Within PET-OMAD-S (machine-learned potential), HfO6SiSn [P2] (under uniaxial strain of -1% in the [010] direction) is found to have a cell volume per atom of 20 Å^3/atom. the La-Rh-Sn compound LaRhSn [P-62m] was studied in r2SCAN, where its cell volume per atom equals 23 Å^3/atom. Within r2SCAN, Ruddlesden-Popper FeO4Sr2 is found to have a cell volume per atom of 13 Å^3/atom. Within PET-OMat-S (machine-learned potential), the Ta-Nb-Mo compound TaNbMo [P3m1] is found to have a cell volume per atom of 17 Å^3/atom. calcite CCaO3 [R-3c] ((0001) biaxial strain, ε = +1.6%) was studied in PET-OMAD-S (machine-learned potential), where its cell volume per atom equals 12 Å^3/atom. When unstrained CCaO3 (R-3c) is measured, the volume is 12.25 Å³/atom (295 K, diffraction). Within MACE-MPA-0 (machine-learned potential), O8Si3Ti [R3m] is found to have a cell volume per atom of 19 Å^3/atom. HfSeTe [P2/m] (under uniaxial strain of +1.2% in the [100] direction) was studied in MACE-MPA-0+D3(BJ) (machine-learned potential), where its cell volume per atom equals 27 Å^3/atom. B3N2P [I-4m2] (+2% biaxial strain in the (100) plane) was studied in AM05, where its cell volume per atom equals 8 Å^3/atom. CsMnF4 (cesium manganese fluoride) [Pmma] was studied in r2SCAN+U, where its cell volume per atom equals 17 Å^3/atom. When CsMnF4 (P4/nmm) is measured, the volume is 16.66 Å³/atom (diffraction). Within r2SCAN, Rb5LiMoO6 [P-42m] is found to have a cell volume per atom of 26 Å^3/atom. Within r2SCAN+rVV10, GeMnNi6Te [Amm2] is found to have a cell volume per atom of 13 Å^3/atom. CsHICl [Pbcm] was studied in r2SCAN+rVV10, where its cell volume per atom equals 35 Å^3/atom.